rhombohedral Cl8RbTlV2 (R-3) by HSE06 → calculated band gap 3.39 eV
anticotunnite lithia by DD-RSH-CAM → calculated band gap 9.72 eV; vs measured: Li2O (Fm-3m): band gap 8.0 eV
CeCrPO (P4/nmm) by HSE06 → calculated band gap 0.00 eV
monoclinic Cl7FGe2Ti (Cm) by HLE17 → calculated band gap 1.61 eV
cubic spinel AgIn5S8 (F-43m) by r2SCAN → calculated band gap 0.44 eV; vs measured: AgIn5S8 (alloy, Fd-3m): band gap 1.79 eV (300 K, optical absorption edge)
cubic BiRhZr (F-43m) by RS-DDH → calculated band gap 1.25 eV
monoclinic Al2As4Sr3 (C2/c), +1.5% biaxial strain in the (100) plane by HSE06 → calculated band gap 1.87 eV
triclinic C7H6S5 (P-1) by HSE06 → calculated band gap 2.10 eV
cubic CoPt3 (Pm-3m), +1% biaxial strain in the (110) plane by mTASK → calculated band gap 0.00 eV
cubic AgCaPdY (F-43m) by r2SCAN → calculated band gap 0.00 eV
orthorhombic MgN2Sr2 (Ibam) by HSE06 → calculated band gap 2.03 eV
tetragonal CuInS8V4 (I-4m2) by r2SCAN → calculated band gap 0.56 eV
rhombohedral Ba2Cl6CsNa (R3) by r2SCAN+rVV10 → calculated band gap 5.59 eV
triclinic RbS3 (P-1) by HSE06 → calculated band gap 1.48 eV
linzhiite (iron disilicide), +1% uniaxial strain along [001] by HSEsol → calculated band gap 0.00 eV; vs measured: unstrained FeSi2 (β, Cmce): band gap 0.85 eV (direct, approximate)
orthorhombic Ca2FP (Pmmn), +3% biaxial strain in the (001) plane by r2SCAN+D3(BJ) → calculated band gap 1.62 eV
rhombohedral PdPt3Se5Te3 (R3) by HSE06 → calculated band gap 0.00 eV
monoclinic Ca3Fe2O14Si4 (C2/c) by HSE06 → calculated band gap 3.30 eV
SrPtSnSi2 (I4mm) by HSE06 → calculated band gap 0.00 eV
CoTe (R3m) by r2SCAN → calculated band gap 0.00 eV
orthorhombic TmFeO3 (thulium orthoferrite) (Pnma) by HSE06 (remark: 4f levels left out) → calculated band gap 3.65 eV
monoclinic VP4 (vanadium tetraphosphide) (C2/m) by r2SCAN → calculated band gap 0.00 eV
monoclinic Cr2Cs2O7 (C2/c) by HSE06 → calculated band gap 4.36 eV
monoclinic CdO6Te2Tl2 (C2/m) by r2SCAN+rVV10 → calculated band gap 1.84 eV